Computed values

[DFT-r2SCAN] TiPd₃Be₂ (space group P4/mmm): theoretical E_gap = 0.00 eV
[DFT (LDA)] CoAu₂In₂ (space group P-3m1): theoretical E_gap = 0.00 eV
[HSE03] LaPt₄ (space group I4/mmm): theoretical E_gap = 0.00 eV
[DFT-HSE06] GaSF (space group P3m1): theoretical E_gap = 4.56 eV
[DFT-HSE06] ordered In₀.₅Ga₀.₅N (space group P-4m2), +1% biaxial strain parallel to (100): theoretical E_gap = 1.25 eV; vs experiment: In0.5Ga0.5N (alloy, wurtzite, P63mc): band gap 1.75 eV (film, 295 K, optical absorption)
[DFT-r2SCAN] (100)-oriented VMo surface (space group Pmmn), thickness t = 9.2 Å: theoretical E_gap = 0.00 eV
[DFT-HSE06] K₂TlIn₉Ga₆O₂₄ (space group C2/m): theoretical E_gap = 2.58 eV
[r2SCAN+D3(BJ)] C4Cl3CoO4Ge (space group R3), at 1.5 GPa: theoretical E_gap = 3.30 eV
[DFT-HSE06] Ba2BiScO6 (space group Fm-3m): theoretical E_gap = 3.47 eV
[DFT-HSE06] Na₂(OH)F (space group P2₁/m): theoretical E_gap = 5.63 eV
[DFT-HSE06] Dy2Se3 (space group Fddd) (remark: 4f levels left out): theoretical E_gap = 2.06 eV
[GLLB-SC] K₃Ag₂AuAs₂ (space group C2/m), +1.2% biaxial strain parallel to (001): theoretical E_gap = 2.43 eV
[DFT-r2SCAN] Ni₂O(PO₄) (space group I4₁/amd): theoretical E_gap = 0.00 eV
[PBEsol+D3(BJ)] CsRbNa2Se2 (space group P4mm): theoretical E_gap = 1.87 eV
[DFT-HSE06] L12 CoPt₃: theoretical E_gap = 0.00 eV
[DFT-HSE06] RbKAgF₄ (space group Cmcm): theoretical E_gap = 1.07 eV